formula; space group; case; theory; remark; result; measured
Ca2Mg2CuP3; P63/mmc; -; DFT-r2SCAN; -; "Frohlich constant for electrons 0.681; electron polaron binding energy Ep 27 meV; e⁻ polaron eff. mass 0.46 m₀"; -
AgIrO3; Fd-3m; -; DFT-r2SCAN; -; "highest magnetic moment on any atom 0.51 μB; spontaneous magnetization 0.00 T; abs(P(EF)) 0.00 %; energetic preference for ferromagnetism over the lowest-lying alternative ordering -9 meV per magnetic atom"; -
NaPaP2; R-3m; -; DFT-r2SCAN; -; calculated band gap Eg 1.4 eV; -
WAu2Ag; P4/mmm; -; DFT-PBEsol; -; Debye temperature ΘD from the average sound velocity 229.5 K; -
monoclinic silver carbonate; -; chlorine substitutional on oxygen (Cl(O)), site 2e at 0.97 0.25 0.96; DFT-HSE06; further charges may be stable; "ε(+1/0) − Ev 1.81 eV; Ec − ε(+1/0) 0.07 eV"; -
Ba2Mg3In4Ga; P-4m2; -; DFT-r2SCAN; -; "ε1 at 633 nm -2.6; imaginary part of the dielectric function at 633 nm 20"; -
MgAu2Zn; P4/mmm; -; DFT-r2SCAN; -; "absolute value of the nuclear quadrupole coupling constant of zinc 1.42 MHz; highest Zn NQR frequency 0.426 MHz"; -
BaSiTeO6; P312; -; DFT-r2SCAN; -; "√⟨u²⟩ per Cartesian component for Ba at 0 K 0.038 angstrom; √⟨u²⟩ per Cartesian component for Si at 0 K 0.041 angstrom; √⟨u²⟩ per Cartesian component for Te at 0 K 0.029 angstrom; √⟨u²⟩ per Cartesian component for O at 0 K 0.054 angstrom"; -
Nb2TeSe8; I422; -; r2SCAN+rVV10; -; N(EF) including spin-orbit coupling 0.14 per eV per atom; -
La2N2Se; C2/c; (001) surface plane, terminated by half a layer of Se, with La beneath, from the bulk band edges; DFT-HSE06; -; CBM depth below vacuum 1.4 eV; -
ScNiB2; Cmcm; (111) surface plane, no spin; DFT-r2SCAN; -; electron work function 4.0 eV; -
YScO2S; P21/m; -; DFT-r2SCAN; -; electron effective mass m* 0.89 m₀; -
Na2Li2ZrO4; C2/m; -; MACE-MPA-0 (machine-learned potential); -; bulk modulus B 61 GPa; -
CaVZnF6; P312; +3.6% biaxial strain in the (0001) plane; MACE-MPA-0 (machine-learned potential); -; lowest optical-branch frequency at the BZ center (negative for an imaginary mode) 113.2 1/cm; -
amorphous zirconia covered by Ru3Cr; -; -; r2SCAN with HSE06 band edges; "a learned potential made the glass; doubtful"; ΦBp 3.579 eV; -
Au2O3; Fdd2; at 300 K; DFT-r2SCAN; -; "median phonon MFP for thermal transport 130 nm; thermal-conductivity-weighted median phonon group velocity 2.1 km s⁻¹; median lifetime of heat-carrying phonons 61 ps"; -
strontium orthogermanate; Fddd; terbium substitutional on strontium (Tb(Sr)); r2SCAN with HSE06 band edges; -; "number of unpaired electrons outside 4f shells in charge state +1 0.00; number of unpaired electrons outside 4f shells in charge state 0 1; number of unpaired electrons outside 4f shells in charge state -1 0.00"; -
C4H4BrCuO4PS; P21/c; -; r2SCAN+rVV10 shifted to the HSE06 gap; -; "refractive index for 589 nm light polarised parallel to the c-axis 1.67; index of refraction for 589 nm light polarized perpendicular to the bc-plane 1.88; n (E ∥ b, λ = 589 nm) 1.97"; -
Np2Fe3Co; P63/mmc; -; DFT-r2SCAN; -; average volume per atom 16 Å³/atom; -
Zr6CoNi; Amm2; -; DFT-r2SCAN; -; "L* 82; CIELAB a* (+ red, − green) -2; b* 3; chroma (C*ab) 3"; -
L10 iron platinum; P4/mmm; -; DFT-PBEsol; -; magnetic moment 1.6 Bohr magnetons per atom; net moment 1.7 μB/atom
Ba2Zn2AsSbF2; P4mm; neutral antimony vacancy (V(Sb)), 32-atom cell, from the pure elements; DFT-PBEsol; -; formation enthalpy 1.9 eV; -
inverse spinel Mg2SnO4; Imma; electrons; r2SCAN + SOC; -; "thermopower S with 1e+18 carriers/cm³ at 600 K -441 μV/K; thermopower S with 1e+19 carriers/cm³ at 600 K -248 μV/K; thermopower S with 1e+20 carriers/cm³ at 600 K -90 μV/K"; -
Rb2CuAuC4; Pmmm; at 1.5 GPa; Hartree-Fock+SOC; -; lowest optical-branch frequency at the BZ center (negative for an imaginary mode) 28.66 1/cm; -
La7PN5; Cmcm; -; DFT-r2SCAN; -; formation energy per atom -1.5 eV atom⁻¹; -
CaHf2Zr3N6; C2/m; -; DFT-r2SCAN; -; "G 170 GPa; tensile modulus 413 GPa; Poisson's ratio σ 0.21; mass density 8.59 g/cm³; hydrostatic bulk modulus 239 GPa; universal anisotropy factor AU 0.12"; -
2H-tungsten diselenide; -; -1% uniaxial strain along [11-20]; HSEsol; -; calculated band gap Eg 1.4 eV; unstrained WSe2 (P63/mmc): band gap 1.2 eV (indirect)
Li2ZnSnTe4; I-42m; -; PET-OMat-S (machine-learned potential); without LO-TO splitting; highest phonon wavenumber at q = 0 (without LO–TO splitting) 314 1/cm; -
Ca2PdN; Cmcm; -; DFT-r2SCAN; -; average volume per atom 19 Å³/atom; -
wurtzite GeSi; P63mc; carriers: holes; a model fitted to full electron-phonon transport (PBEsol, on bands fitted to HSE06's, with spin-orbit coupling); -; peak directionally averaged thermoelectric power factor for holes, predicted by a model fit to full matrix elements 43 μW/(cm K²); -
HfMoN; P4/nmm; -; DFT-r2SCAN; -; "r2SCAN full-QHA average linear CTE at room temperature 5.9 ×10⁻⁶ K⁻¹; fraction of the positive contribution to thermal expansion canceled by modes with negative Grüneisen parameters at room temperature (r2SCAN) 0.00 %"; -
Ti2Ni; I4/mmm; -; DFT (LDA); doubtful: it includes the strain energy of another functional's geometry; formation energy per atom -0.3 eV atom⁻¹; Ti2Ni (Fd-3m): formation enthalpy -20 kcal/mol (298 K)